| Element | Ionization energy (kJ/mol) |
|---|---|
| praseodymium | 528 |
| rhodium | 720 |
| rubidium | 403 |
| lanthanum | 538 |
| americium | 576 |
| technetium | 687 |